HfZr2Rh2PdAl3 (Amm2) was studied in r2SCAN, where its resistivity–mean free path product along the worst axis equals 42.7 ×10⁻¹⁶ Ω m².

Within r2SCANh, an arsenic substitutional on indium (As_In) in InSb (P3m1) (1 in every 18 substituted) is found to have a calculated largest eigenvalue gap in the neighborhood of the Fermi level of 0.530 eV, a calculated HOMO-LUMO gap of 0.530 eV, a cell spin magnetic moment of 0.000 Bohr magnetons and a maximum spin magnetic moment on a single atom of 0.000 Bohr magnetons. Measurements on undoped InSb (ZnS type, F-43m) find a band gap of 0.17 eV (298 K).

ZnScTe (R-3m) was studied in r2SCAN+rVV10, where its size of the Sc NMR quadrupolar coupling CQ equals 9.08 MHz, its frequency of the uppermost Sc NQR line equals 1.94 MHz, its electric field gradient (EFG) Vzz at tellurium nuclei equals 20.9 ×10²¹ V/m² and its quadrupole asymmetry parameter for tellurium equals 0.00.

Li2BaCd2Ge2 (R-3m) (uniaxially strained by +2% along [1-100]) was studied in PBEsol, where its average DOS within approximately ±0.2 eV of the Fermi level equals 0.266 states/eV per atom, its E_strain equals 2.021 meV/atom and its uniaxial stress (tension positive) equals 1.550 GPa.

Within HSE06, HfN (P-62m) is found to have a lowest optical-branch frequency at the BZ center (negative for an imaginary mode) of 108.0 1/cm.

Within r2SCAN, NaBiSi2O6 (C2/c) is found to have a size of the Bi NMR quadrupolar coupling CQ of 326 MHz, a frequency of the uppermost Bi NQR line of 50.6 MHz, an electric field gradient (EFG) Vzz at silicon nuclei of -3.46 ×10²¹ V/m² and a quadrupole asymmetry parameter for silicon of 0.46.

NaHgAs (Fddd) was studied in r2SCAN+rVV10, where its Bader partial charge averaged over Na sites equals 0.82 e, its Bader partial charge averaged over Hg sites equals 0.00 e and its Bader partial charge averaged over As sites equals -0.83 e.

Within vdW-DF2, SrSn2 (P-3m1) is found to have a lowest optical-branch frequency at the BZ center (negative for an imaginary mode) of 85.22 1/cm.

ScZn2Ga (Cmcm) was studied in r2SCAN, where its real relative permittivity (n² − k²) at 633 nm equals -2.0 and its imaginary relative permittivity (2nk) at 633 nm equals 21.

PdCu2Au2 (Cmc21) was studied in r2SCAN, where its average QTAIM atomic volume of Pd equals 15.7 Å³, its average QTAIM atomic volume of Cu equals 11.3 Å³ and its average QTAIM atomic volume of Au equals 18.0 Å³.

Within r2SCAN+rVV10, amorphous Sn50Ge28W17Al5 oxide (remark: a learned potential made the glass) is found to have a Cahill-Pohl lower limit to the thermal conductivity at 300 K of 0.83 W/(m·K), a Cahill minimum lattice thermal conductivity κ_min at high temperature of 0.91 W/(m·K), a compressional wave velocity of 4.40 km/s and a vT of 2.43 km/s.

Within r2SCAN+rVV10 shifted to the HSE06 gap, SiCl2 (C2/c) is found to have a 589 nm index of refraction with vibration direction approximately normal to (100) of 1.81, a nb(589 nm) of 1.81 and a refractive index n for 589 nm light polarised at 5° to the c axis of 1.83.

A neutral Fe vacancy (site 1 of 3) in Fe3Pt2Ni3 (Pmmm) (32-atom cell) was studied in r2SCAN, where its average DOS within approximately ±0.4 eV of the Fermi level equals 0.609 states/eV per atom, its spin polarisation near the Fermi level equals -54.11 %, its cell spin magnetic moment equals 46.56 Bohr magnetons and its maximum spin magnetic moment on a single atom equals 3.317 Bohr magnetons.

Mn3SnC (Pm-3m) was studied in r2SCAN, where its frequency-pressure slope of the highest phonon mode equals 8.8 cm-1/GPa, its −∂ln ν/∂ln V for the topmost phonon mode equals 1.50, its minimum mode Grüneisen parameter for frequencies at or above 50 cm-1 equals 1.09 and its K equals 94 GPa.

Y4N2Te3 (P21/c) was studied in r2SCAN+rVV10, where its electron effective mass for density of states calculations equals 2.4 m0, its effective DOS Nc (T = 300 K) equals 9.4e+19 cm^-3, its ΔE to next CB equals 0.00 eV, its hole effective mass equals 0.52 m0, its m*_DOS,h equals 0.99 m0 and its NV (300 K) equals 2.5e+19 cm^-3.

The (0001) facet of Au5Sn4Sb (R-3m) was studied in r2SCAN, where its γ_surf equals 0.60 J m-2.

Ca3Co2Te2O12 (P1) was studied in r2SCAN+U, where its CBM effective mass equals 16.00 m0.

K2CaCdP2 (Ibam) was studied in r2SCAN+rVV10, where its bulk modulus B0 equals 30 GPa.

Within r2SCAN+rVV10 with HSE06 band edges, Pbcn MgTe2O5(001)/R-3m CaCN2(01-12) is found to have a valence-band edge of the film above that of the substrate of 0.14 eV and a conduction-band edge of the film above that of the substrate of -1.44 eV.

Within r2SCAN, Sc3Rh4P4 (Immm) is found to have an average interband contribution to Im(ε) in the 800–2500 nm range of 21.

PbCu2O2 (C2/c) was studied in PBEsol, where its unit cell dimension a equals 8.082 angstrom, its lattice parameter b equals 8.193 angstrom, its unit-cell edge length c equals 6.046 angstrom and its beta equals 133.00 deg. Experimentally, it has a = 8.223, b = 8.289, c = 6.015 Å (diffraction, on the paper's own axes).

A neutral germanium self-interstitial (Ge_i) in Ge11Si (P1) (36-atom simulation cell, Ge-rich chemical potentials) was studied in HSE06 (remark: doubtful: it includes the strain energy of another functional's geometry), where its formation energy E_f equals 4.74 eV.

Within r2SCAN, Ag2Zn3Ga2 (C2/m) is found to have an average QTAIM atomic volume of Ag of 18.4 Å³, an average QTAIM atomic volume of Zn of 14.3 Å³ and an average QTAIM atomic volume of Ga of 16.5 Å³.

Within rev-vdW-DF2, ordered Ta0.75Nb0.25Al3 (Im-3m) is found to have an average DOS within approximately ±0.4 eV of the Fermi level of 0.559 states/eV per atom.

Within r2SCAN+U shifted to the HSE06 gap, ZnCoF6 (P-31c) is found to have a n(E ⊥ c) at 589 nm of 1.91 and a nc(589 nm) of 1.95.

Within rev-vdW-DF2, Pb3AsF3 (P3m1) is found to have a total magnetic moment per atom of 0.00 μB per atom.

amorphous Si0.711C0.211N0.078:H (10 at.% H, 2.044 g/cm3) was studied in r2SCAN with HSE06's shift (remark: a learned potential made the glass; this method failed a lab check: refractive index), where its refractive index at a wavelength of 633 nm equals 3.339.

Within r2SCAN+rVV10 shifted to the HSE06 gap, Sr6SbP3 (P21/m) is found to have a long-wavelength refractive index of 2.66, a high-frequency dielectric constant of 7.09, a RI at 589 nm of 3.36, a birefringence Δn at long wavelengths of 0.021, an optical anisotropy Δn (589 nm) of 0.575 and a direct absorption onset at α = 1 μm⁻¹ of 1.44 eV.

Within HSE06, a randomly mixed alloy of CuAlxGa1−xTe2 (x = 0.625) (I-42d) is found to have a calculated Eg^SOC of 1.64 eV and a calculated band-gap bowing of 0.59 eV.

Within r2SCAN, Cs3Mn2H9 (P63/mmc) is found to have a volume per atom of 19.6 Å3/atom.

Pd(BF4)2 (C2/m) was studied in r2SCAN+rVV10, where its E_form equals -2.58 eV per atom.

Within PBEsol, MoPt2-type WPt2 (uniaxially strained by -0.75% along [100]) is found to have a volume per atom of 14.9 Å3/atom.